First-principles data

Calculations on monoclinic C14H14O4 [P2_1, #4] with HSE06 yield a theoretical E_g^dir of 5.08 eV and a theoretical band gap including spin-orbit coupling of 4.98 eV.
With HSE06, we obtain for tetragonal MgW2O6 [P4_2/mnm, #136] a theoretical E_g^dir of 2.31 eV and a theoretical band gap including spin-orbit coupling of 1.95 eV.
Calculations on monoclinic KBiCrCl6 [C2/c, #15] with HSE06 yield a theoretical E_g^dir of 3.17 eV and a theoretical band gap including spin-orbit coupling of 2.94 eV.
Calculations on cubic Mg4P6N12Te [I-43m, #217] with GW (G₀W₀@r²SCAN) yield a theoretical E_g^dir of 7.01 eV, a quasiparticle renormalization factor Z at the VBM of 0.81, a Z_CBM of 0.84, a theoretical band gap including spin-orbit coupling of 6.87 eV and a theoretical lowest direct bandgap including spin-orbit interaction of 6.87 eV.
With r2SCAN, we obtain for monoclinic Na3PdIn2O6 [C2/m, #12] a theoretical E_g^dir of 0.81 eV.
With r2SCAN, we obtain for rhombohedral Tm6TeO12 [R-3, #148] (remark: 4f levels left out) a theoretical E_g^dir of 3.82 eV, a theoretical band gap including spin-orbit coupling of 3.65 eV and a theoretical lowest direct bandgap including spin-orbit interaction of 3.80 eV.
With HSE06, we obtain for Cu2ZnSiSe4 [Pmn21] a theoretical E_g^dir of 1.68 eV. When Cu2ZnSiSe4 (Pmn21) is measured, the smallest direct gap is 2.35 eV (wurtz-stannite, 300 K).
With HSE06, we obtain for Lu2SiPO6N [Cm] a theoretical E_g^dir of 5.84 eV, a theoretical band gap including spin-orbit coupling of 5.60 eV, a volumetric mass density of 6.40 g/cm3 and a formation energy with respect to competing phases of 48 meV/atom.
With HSE06, we obtain for orthorhombic ordered Ba0.25Sr0.25Ca0.5S [Imma, #74] a theoretical E_g^dir of 3.12 eV and a theoretical band gap including spin-orbit coupling of 3.09 eV.
With HSE06, we obtain for LaZr2VO8 [I-42m] a theoretical E_g^dir of 4.06 eV.
With r²SCAN+rVV10, we obtain for triclinic C17H16O2 [P-1, #2] a theoretical E_g^dir of 3.11 eV.
Calculations on orthorhombic Ag2HgSCl2 [Cmc2_1, #36] with HSE06 yield a theoretical E_g^dir of 2.94 eV, a theoretical band gap including spin-orbit coupling of 2.48 eV and a theoretical lowest direct bandgap including spin-orbit interaction of 2.93 eV.
With HSE06, we obtain for orthorhombic Fr2Se3 [Cmc2_1, #36] a theoretical E_g^dir of 1.73 eV, a theoretical band gap including spin-orbit coupling of 1.61 eV and a theoretical lowest direct bandgap including spin-orbit interaction of 1.71 eV.
With r²SCAN+rVV10, we obtain for triclinic SrSb2F12 [P-1, #2] a theoretical E_g^dir of 5.73 eV and a theoretical band gap including spin-orbit coupling of 5.74 eV.
With HSE06, we obtain for KTiPSe5 [C2/m] a theoretical E_g^dir of 1.76 eV and a theoretical band gap including spin-orbit coupling of 1.63 eV.
Calculations on monoclinic Rb2K2RhO4 [C2/m, #12] with HSE06 yield a theoretical E_g^dir of 2.58 eV.
With HSE06, we obtain for rhombohedral ZrSnO3 [R-3, #148] a theoretical E_g^dir of 4.06 eV.
With PBE, we obtain for RbBiGeS4 [P21/c] a theoretical E_g^dir of 2.03 eV.
Calculations on Na2HAsO4 [P21] with r2SCAN yield a theoretical E_g^dir of 4.59 eV.
With HSE06, we obtain for orthorhombic Cs2HgSe2 [Pbam, #55] a theoretical E_g^dir of 2.88 eV. In the lab, Cs2HgSe2 (Pbam) shows an optical gap of 3.0 eV (at an unstated temperature, by diffuse reflectance, on a powder).
With HSE06, we obtain for RbRhIO6 [P312] a theoretical E_g^dir of 1.89 eV.
Calculations on rhombohedral Rb2Pt(IO3)6 [R-3, #148] with r2SCAN yield a theoretical E_g^dir of 2.92 eV and a theoretical band gap including spin-orbit coupling of 2.70 eV.
With HSE06, we obtain for hexagonal RbAs4O6I [P6/mmm, #191] a theoretical E_g^dir of 4.21 eV, a theoretical band gap including spin-orbit coupling of 3.57 eV and a theoretical lowest direct bandgap including spin-orbit interaction of 4.13 eV.
With HSE06, we obtain for trigonal BiScMoO6 [P-31c, #163] a theoretical E_g^dir of 2.26 eV, a theoretical band gap including spin-orbit coupling of 1.54 eV and a theoretical lowest direct bandgap including spin-orbit interaction of 1.97 eV.